Calculated properties

NiCo₂IrSe₈ (P2/m, #10) was studied in r2SCAN, where its plasma frequency equals 1.64 eV, its rms Fermi velocity equals 2.96 ×10⁵ m/s, its resistivity times mean free path equals 60.4 ×10⁻¹⁶ Ω m², its lowest plasma frequency equals 1.39 eV, its highest plasma frequency equals 1.95 eV and its resistivity times mean free path along best axis equals 50.6 ×10⁻¹⁶ Ω m².

A (010) slab of NaInI₄ (P2₁/c, #14) (2 I (out of 3 I) termination above I, In, I (out of 3 I) and 2 Na, from the bulk band edges) was studied in HSE06, where its surface ionization energy equals 7.12 eV.

Ba2RuIrO6 (R-3m) was studied in r2SCAN, where its mean electron mass equals 7.10 m_e.

Al_Ge in GeO (Pca2₁, #29) (Δμ at the growth limit of lowest defect ΔHf) was studied in r2SCAN+rVV10 with HSE06 band edges, where its formation energy with Fermi level in mid gap equals 2.68 eV.

Within HSE06, the (Be_Al–Si_Al) defect complex in AlN is found to have a net spin moment (charge +1) of 1 μB and a net spin moment (charge 0) of 0 μB.

AgAu₅Sb₆ (C2/m, #12) was studied in r2SCAN, where its states at the Fermi level equals 0.47 per eV per atom.

Within r2SCAN, Nd₂Tl (P6₃/mmc, #194) is found to have a states at the Fermi level per eV per atom of its element (Nd 5d) of 0.97, a states at the Fermi level per eV per atom of its element (Tl 6s) of 0.014 and a states at the Fermi level per eV per atom of its element (Tl 6p) of 0.39.

Na₂CuCoF₆ (P2₁/c, #14) was studied in r2SCAN+U, where its effective density of valence states at 300 K equals 1.1e+20 per cm³, its distance to the next valence band of its spin equals 0.00 eV and its distance to the valence top of the other spin equals 0.68 eV.

Within r2SCAN, La2Pd4In3 (Cmce) is found to have a width of hyperbolic range of 0.00 eV and a mean interband ε2 from 800 to 2500 nm of 40.

Within r2SCAN, Gd₂AuAl₆Si₄ (R3̄m, #166) is found to have a net moment of 1.10 μB/atom.

Within HSE06, SnTe₅ (P2/m, #10) is found to have a calculated band gap with spin-orbit coupling of 0.00 eV.

K₃Ag₂PdF₉ (P3̄m1, #164) was studied in r2SCAN, where its electrons per atom (filled shells, F 2p) equals 5.7 and its band centre from the valence band top (filled shells, F 2p) equals -4.44 eV.

Within PBEsol+D3(BJ), Ca₂ZnO₃ (P3̄m1, #164) is found to have an energy of formation of -2.54 eV/atom.

Within r2SCAN, LaNiRhGa₂ (P4/nmm, #129) is found to have a states at the Fermi level of 0.64 per eV per atom.

La₂GeBr₂ (P3̄m1, #164) (strained +2.25% in shear between [11̄00] and [112̄0]) was studied in rev-vdW-DF2, where its energy relative to the unstrained cell equals 1.130 meV/atom and its shear stress equals 0.497 GPa.

A (112̄0) slab of PtAuAg₂ (R3̄m, #166) (8.4-Å-thick slab) was studied in TM, where its work function equals 4.51 eV.

W₅SiN₆ (P3m1, #156) was studied in rVV10, where its density of states within about 0.4 eV of the Fermi level equals 0.502 states/eV per atom.

CoPtCu₃ (Cm, #8) was studied in r2SCAN+rVV10, where its density of states within about 0.4 eV of the Fermi level equals 0.474 states/eV per atom, its spin polarisation near the Fermi level equals -34.94 % and its largest spin moment on one atom equals 2.011 μB.

CuInGeS₄ (I4̄, #82) (at a temperature of 300 K) was studied in r2SCAN, where its lattice thermal conductivity within one 100 nm grain (a) equals 3.0 W/(m K), its lattice thermal conductivity within one 100 nm grain (b) equals 3.0 W/(m K) and its lattice thermal conductivity within one 100 nm grain (c) equals 4.7 W/(m K).

La₃W₂N₆ (I4/mmm, #139) was studied in r2SCAN, where its states at Fermi level with spin-orbit coupling equals 0.35 per eV per atom and its cohesive energy with spin-orbit coupling equals 6.34 eV/atom.

Within HSE06, Zr₃Co₂Cu₃ (P6̄2m, #189) (uniaxial [0001] strain of -2.25%) is found to have a calculated band gap of 0.00 eV.

CeClF₂ (Cmcm, #63) was studied in r2SCAN+U, where its nearest neighbours (Ce–F) equals 2.43 Å and its nearest neighbours (Ce–Cl) equals 2.88 Å.

Within r2SCAN, K2SrCdBiSb (I212121) is found to have a bulk modulus of 20 GPa.

La₆Zn₂Al (Immm, #71) was studied in r2SCAN, where its colour CIELAB (L*) equals 85, its colour CIELAB (a*) equals -1, its colour CIELAB (b*) equals 3 and its colour CIELAB (C*) equals 3.

A (111) slab of Y₆Al₂O (Fm3̄m, #225) (5.5-Å-thick slab) was studied in HSE06, where its density of states within about 0.2 eV of the Fermi level equals 0.961 states/eV per atom.

Within evGW@r2SCAN, monoclinic HfO2 (P21/c) is found to have a calculated smallest direct gap of 6.515 eV. When it is measured, the smallest direct gap is 5.61 eV (monoclinic, powder, 300 K, diffuse reflectance).

Hf₂Rh₄Pd₂B (I4/mmm, #139) was studied in r2SCAN, where its reflectance (450 nm) equals 54 %, its reflectance (550 nm) equals 52 %, its reflectance (633 nm) equals 56 % and its reflectance (650 nm) equals 55 %.

tetragonal CoPt(101)/orthorhombic Cu₃Sn(100) was studied in r2SCAN+rVV10, where its work of separation equals 3.40 J/m², its shortest distance across equals 2.61 Å and its contact potential equals 0.25 eV.

Cs₂Li₂SnBr₆ (C2/m, #12) was studied in r2SCAN+rVV10, where its energy above hull equals 66 meV/atom, its cohesive energy equals 3.12 eV/atom, its density equals 3.73 g/cm³ and its formation energy with spin-orbit coupling equals -1.551 eV/atom.

Within r2SCAN, Ac₃MoN₅ (I4/mcm, #140) is found to have an electrons per atom (filled shells, N 2p) of 3.9 and a band centre from the valence band top (filled shells, N 2p) of -2.77 eV.

Within r2SCAN, YSi in contact with Si(110), with segregated Pd is found to have an interface energy of 0.539 J/m².

Within r2SCAN+rVV10 with HSE06 band edges, hexagonal ZnO(101̄0) covered by orthorhombic CaSO₄(001) is found to have a valence offset (film less substrate) of -1.73 eV and a conduction offset (film less substrate) of 3.97 eV.